At the r2SCAN level, Y8CuSe7 (Fm-3m, no. 225) shows a theoretical VBM–CBM gap of 0.0 eV. At the r2SCAN level, SrZnGe3 (I4mm, no. 107) shows a theoretical VBM–CBM gap of 0.0 eV. At the BLYP level, Y4CdAuZn2 (Pmm2) shows a theoretical VBM–CBM gap of 0.0 eV. According to HSE06, HoYO2Te (P21/m, no. 11) (remark: 4f levels left out) has a theoretical VBM–CBM gap of 2.6 eV. According to r2SCAN, ZnPbPAs (R3m) (on the lattice of ZnSnPAs) has a theoretical VBM–CBM gap of 0.0 eV. At the SCAN level, TaNb5P6 (Amm2, no. 38) ((100) biaxial strain, ε = -2%) shows a theoretical VBM–CBM gap of 0.0 eV. At the HSE06 level, SrLaAg2Ga2 (P-3m1, no. 164) (+2.4% axial strain along [11-20] at fixed cross-section) (remark: doubtful: it relaxed to a cell whose proportions differ from the given one's by over 8%) shows a theoretical VBM–CBM gap of 0.0 eV. At the HISS level, Cu2SnS3 (Cc) shows a theoretical VBM–CBM gap of 1.4 eV. At the r2SCAN+rVV10 level, Sn2Pb3SeTe4 (R3m) shows a theoretical VBM–CBM gap of 0.5 eV. At the HSE06 level, C22H22Cl2CuN2O8S2 (P-1) shows a theoretical VBM–CBM gap of 3.0 eV. According to G0W0 from r2SCAN, Rb4Ge(P2S6)2 (C2/c) (on the r2SCAN+rVV10 structure) has a theoretical VBM–CBM gap of 4.0 eV. When Rb4Ge(P2S6)2 (monoclinic) is measured, the band gap is 3.0 eV. At the sX-LDA level, MgZrN2 (R-3m, no. 166) (at a pressure of 15 GPa) shows a theoretical VBM–CBM gap of 1.6 eV. According to MN12-L, WSe2O (P4/mmm, no. 123) has a theoretical VBM–CBM gap of 0.0 eV. According to PBEsol, WTi2Ge2Si4 (C2/m, no. 12) (lattice fixed to that of WMo2Ge2Si4) has a theoretical VBM–CBM gap of 0.0 eV. At the HSE06 level, Tl2Ag2MnO6 (C2/m, no. 12) shows a theoretical VBM–CBM gap of 1.2 eV. At the revPBE0 level, AlGaNP (P1, no. 1) shows a theoretical VBM–CBM gap of 0.7 eV. According to r2SCAN, Y5Pb2O12 (C2/m, no. 12) has a theoretical VBM–CBM gap of 0.0 eV. At the HSE06 level, K2NaAlF6 (Fm-3m) shows a theoretical VBM–CBM gap of 9.5 eV. At the GW (G0W0 from r2SCAN) level, delafossite LuAgO2 shows a theoretical VBM–CBM gap of 3.9 eV. At the PBEsol+D3(BJ) level, BaLaPSe (R3m, no. 160) (lattice fixed to that of SrLaPSe) shows a theoretical VBM–CBM gap of 0.6 eV. At the LDA level, TiNb2Ru4Al (R-3m, no. 166) ((0001) biaxial strain, ε = +2%) shows a theoretical VBM–CBM gap of 0.0 eV. According to r2SCANh, MgTa2N3 (P63/mcm, no. 193) has a theoretical VBM–CBM gap of 0.2 eV. According to r2SCAN+rVV10, Tl2PbPuBr8 (P2/m, no. 10) has a theoretical VBM–CBM gap of 0.2 eV. According to LC-ωPBE, Rb2CdSnTe4 (I-42m, no. 121) has a theoretical VBM–CBM gap of 6.0 eV. According to evGW@r2SCAN, Tl2MnBr2Cl4 (I4/mmm, no. 139) has a theoretical VBM–CBM gap of 2.9 eV. At the HSE06 level, TiW2O8 (C2/m, no. 12) shows a theoretical VBM–CBM gap of 3.8 eV. According to HSE06, Cu2ZnGeSe4 (I-4) has a theoretical VBM–CBM gap of 1.1 eV. In experiments on it, the band gap is 1.38 eV (powder, diffuse reflectance). At the HSE06 level, LiBaB3O6 (C2221, no. 20) shows a theoretical VBM–CBM gap of 5.8 eV. At the HSE06 level, SrMg2P2O8 (P-3, no. 147) shows a theoretical VBM–CBM gap of 6.7 eV. At the HSE06 level, CsBeAsO4 (Pna21) shows a theoretical VBM–CBM gap of 6.2 eV. At the HSE06 level, Na3Sm2TmSe6 (C2/m, no. 12) (remark: 4f levels left out) shows a theoretical VBM–CBM gap of 2.6 eV. At the PBE0-1/3 level, Cu3PSe4 (Pmn21, no. 31) ((001) biaxial strain, ε = -3%) shows a theoretical VBM–CBM gap of 2.5 eV. In experiments on unstrained Cu3PSe4 (Pmn21), the band gap is 1.35 eV (optical band gap).